When the (100) facet of TiNb7 intermetallic (space group I4/mmm) (d_slab = 11.5 Å) is calculated with DFT (LDA), the density of electronic states g(E) within roughly 0.2 eV on either side of the Fermi level is 1.536 states/eV per atom.

When Rh7Al intermetallic (space group Fm-3m) is calculated with DFT-HSE06, the density of electronic states g(E) within roughly 0.2 eV on either side of the Fermi level is 0.456 states/eV per atom.

When Ag9Li (space group P4/m) (on the lattice of Ag9Cu) is calculated with MVS, the density of electronic states g(E) within roughly 0.2 eV on either side of the Fermi level is 0.265 states/eV per atom.

We ran DFT-PBEsol on Ti5C2N3 (space group Immm) ((001)-plane biaxial strain: +3%, cell clamped out of plane) and found that its density of electronic states g(E) within roughly 0.2 eV on either side of the Fermi level is 0.365 states/eV per atom, its energy relative to the unstrained structure is 35.29 meV atom⁻¹ and its mean biaxial stress (tension positive) is 18.54 GPa.

When Ba2SrAu intermetallic (space group Amm2) is calculated with DFT-r2SCAN, the density of electronic states g(E) within roughly 0.2 eV on either side of the Fermi level is 0.897 states/eV per atom, the Fermi velocity averaged over the Fermi surface is 2.836 10⁵ m/s, the polarization-averaged intraband plasma energy is 2.308 eV and the mean ρ_0 × λ over crystal directions is 36.19 10⁻¹⁶ Ω m².

We ran HISS on Ti2Cr2C3N (11-20) (space group R-3m) (d_slab = 7.3 Å) and found that its density of electronic states g(E) within roughly 0.2 eV on either side of the Fermi level is 0.172 states/eV per atom.

When praseodymium cobalt silicide (PrCoSi) (space group P4/nmm) is calculated with DFT-r2SCAN, the density of electronic states g(E) within roughly 0.2 eV on either side of the Fermi level is 1.017 states/eV per atom, the spin polarisation near the Fermi level is 28.42 % and the max. atomic spin moment m_s is 2.019 μB.

When the (10-10) surface of TaW4Mo (space group P-3m1) (11.7 Å film) is calculated with DFT-PBEsol, the density of electronic states g(E) within roughly 0.2 eV on either side of the Fermi level is 0.672 states/eV per atom.

When NbSnS2Se2 (space group P-3m1) is calculated with DFT-HSE06, the density of electronic states g(E) within roughly 0.2 eV on either side of the Fermi level is 0.325 states/eV per atom.

We ran r2SCAN+D3(BJ)-ATM on rhombohedral elemental antimony ((11-20) plane strained biaxially by -0.5%) (remark: doubtful: the k-mesh, or the interpolation on it, may be too coarse) and found that its density of electronic states g(E) within roughly 0.2 eV on either side of the Fermi level is 0.054 states/eV per atom.

When scandium hafnium nitride (Sc3Hf2N4) (space group R-3m) (+1% strain along [0001], no Poisson relaxation) is calculated with DFT-r2SCAN, the density of electronic states g(E) within roughly 0.2 eV on either side of the Fermi level is 0.315 states/eV per atom, the energy relative to the unstrained structure is 1.314 meV atom⁻¹ and the tension-positive uniaxial stress is 3.114 GPa.

When WCu2 (space group I4/mmm) (on the lattice of TaCu2) is calculated with DFT-PBEsol, the density of electronic states g(E) within roughly 0.2 eV on either side of the Fermi level is 0.561 states/eV per atom and the Fermi velocity averaged over the Fermi surface is 5.376 10⁵ m/s.

When columbium (space group R-3m) is calculated with vdW-DF-C09, the density of electronic states g(E) within roughly 0.2 eV on either side of the Fermi level is 1.381 states/eV per atom and the Fermi velocity averaged over the Fermi surface is 4.375 10⁵ m/s.

When hexagonal iron monogermanide (space group P6/mmm) is calculated with DFT (LDA), the density of electronic states g(E) within roughly 0.2 eV on either side of the Fermi level is 0.878 states/eV per atom, the spin polarisation near the Fermi level is -64.44 % and the max. atomic spin moment m_s is 1.190 μB. In experiments on FeGe (P6/mmm), the ordered moment is 1.5 μB (B35-type hexagonal kagome (CoSn type), single crystal, for Fe, neutron scattering).

We ran DFT-r2SCAN on Pd7Ag2 intermetallic (space group P-31m) and found that its density of electronic states g(E) within roughly 0.2 eV on either side of the Fermi level is 1.270 states/eV per atom.

When Nb6VZn intermetallic (space group I4/mmm) is calculated with r2SCAN+SOC, the density of electronic states g(E) within roughly 0.2 eV on either side of the Fermi level is 1.181 states/eV per atom.

We ran vdW-DF-C09 on BaAu2Ga2 intermetallic (space group I4/mmm) (+2.25% axial strain in the [001] direction) and found that its density of electronic states g(E) within roughly 0.2 eV on either side of the Fermi level is 0.580 states/eV per atom.

When zirconium niobium nickel silicide (ZrNbNiSi3) (space group Amm2) is calculated with DFT-HSE06, the density of electronic states g(E) within roughly 0.2 eV on either side of the Fermi level is 0.309 states/eV per atom.

We ran DFT-PBEsol on LuPdCuSn (space group F-43m) (on the lattice of ScPdCuSn) and found that its density of electronic states g(E) within roughly 0.2 eV on either side of the Fermi level is 0.317 states/eV per atom and its Fermi velocity averaged over the Fermi surface is 6.387 10⁵ m/s.

When YFe2Ge2 (space group I4/mmm) (on the lattice of YPt2Ge2) is calculated with vdW-DF-cx, the density of electronic states g(E) within roughly 0.2 eV on either side of the Fermi level is 1.290 states/eV per atom, the spin polarisation near the Fermi level is -41.63 % and the max. atomic spin moment m_s is 1.852 μB.

We ran DFT-HSE06 on Zn4SSe2Te (space group R3m) and found that its density of electronic states g(E) within roughly 0.2 eV on either side of the Fermi level is 0.128 states/eV per atom.

We ran DFT (LDA) on LaIrPd intermetallic (space group Imma) ((001) plane strained biaxially by +4.5%) and found that its density of electronic states g(E) within roughly 0.2 eV on either side of the Fermi level is 0.631 states/eV per atom.

When the (0001) facet of Pt3In intermetallic (space group P6_3/mmc) (d_slab = 6.9 Å) is calculated with DFT-HSE06 (remark: doubtful), the density of electronic states g(E) within roughly 0.2 eV on either side of the Fermi level is 0.593 states/eV per atom.

We ran DFT-HSE06 on Ni2Cu7 (space group P-31m) and found that its density of electronic states g(E) within roughly 0.2 eV on either side of the Fermi level is 0.331 states/eV per atom.